Calculated properties

Crystal; Space group; System; Theory; Remark; Result; expt.
Ge covered by a-AlLaO3; -; -; r²SCAN with hybrid band edges; "a learned potential made the glass; this method failed its lab check"; "electron barrier 3.098 eV; hole barrier 2.426 eV"; "the interface of Ge with LaAlO3: valence band offset = 2.9 eV (Ge's edge is the higher, film, oxide grown by MBE, internal photoemission); the interface of LaAlO3 with Ge: conduction band offset = 2.2 eV (in size)"
Cu4MnS4; I-42m; -; r2SCAN meta-GGA; -; "magnetisation 0.23 T; spin polarisation at Fermi level 100 %"; -
CsLuW2O8; P2/c; -; r2SCAN meta-GGA; -; mean electron mass 5.00 electron masses; -
LiCr5Si8O24; C2; -; r²SCAN+U+rVV10; -; "shear modulus 74 GPa; Young's modulus 191 GPa"; -
α-NbO2; I41/a; +3.6% shear strain between [001] and [110]; GGA-PBEsol; -; lowest optical phonon at the zone centre (negative if imaginary) 67.16 cm⁻¹; -
titanium(III) oxyfluoride (TiOF); P4_12_12; -; r2SCAN meta-GGA; -; net moment 0.33 μB per atom; -
C11b Ti2Pd; -; uniaxial strain ε = +1% along [001]; PET-OMat-S (machine-learned potential); -; volume 16.2 Å³ per atom; unstrained Ti2Pd (I4/mmm): volume = 16.00 Å³/atom (diffraction)
LaCo4Ge2; P4_2/mnm; -; r2SCAN meta-GGA; -; energy of formation -0.20 eV per atom; -